We ran rev-vdW-DF2 on hexagonal WSe₂ (tungsten(IV) selenide) [P6̄m2, hexagonal] ((0001) in-plane biaxial strain of +1.5%) and found that its hole effective mass (harmonic mean over directions) is 0.895 m_0, its E_strained − E_unstrained is 6.141 meV/atom and its direction-averaged in-plane stress σip (positive for tension) is 3.086 GPa. Experiment gives WSe2 (single layer, P63/mmc) a hole mass of 0.54 m_e (monolayer, film, ARPES). We ran r2SCAN+D4 on orthorhombic Al₄PAsSb₂ [Amm2, orthorhombic] and found that its hole effective mass (harmonic mean over directions) is 0.245 m_0. When monoclinic SnHf₂S₂Se₄ [C2, monoclinic] is calculated with mTASK, the hole effective mass (harmonic mean over directions) is 0.738 m_0. We ran rVV10 on triclinic C₂₈H₁₂F₄N₄O₂S₂ [P1̄, triclinic] (external pressure of 2 GPa) (remark: doubtful: the cell isn't fully relaxed) and found that its hole effective mass (harmonic mean over directions) is 0.966 m_0. When rhombohedral SnZn₃Se₄ [R3m, rhombohedral] is calculated with r2SCAN, the hole effective mass (harmonic mean over directions) is 0.450 m_0. We ran SOGGA on orthorhombic Cd₃Mg₂S₄Se [Imm2, orthorhombic] and found that its hole effective mass (harmonic mean over directions) is 0.464 m_0. We ran r2SCAN on rhombohedral Sc₄SbAs₃O₁₂ [R3m, rhombohedral] and found that its hole effective mass (harmonic mean over directions) is 1.840 m_0 and its ΔH_mix relative to ScAsO₃ (R3m) and ScSbO₃ (R3m) is 2.481 meV/atom. We ran HSE06 on tetragonal Ag₂CdSiO₄ [I4̄2m, tetragonal] (remark: doubtful) and found that its hole effective mass (harmonic mean over directions) is 1.649 m_0. When orthorhombic LaCu₂BiO₂Te₂ [Cmm2, orthorhombic] (Cmm2 ordered phase) is calculated with PBEsol (remark: doubtful: it relaxed to a cell whose proportions differ from the given one's by over 8%), the hole effective mass (harmonic mean over directions) is 0.469 m_0 and the relative energy vs. P4mm ordering is -4.325 meV/atom. We ran PBEsol on Ag3Au3H4F2 [Cm] and found that its hole effective mass (harmonic mean over directions) is 0.669 m_0. When monoclinic Li₂In₂TeSe₃ [C2, monoclinic] is calculated with PBEsol+D3(BJ), the hole effective mass (harmonic mean over directions) is 0.403 m_0.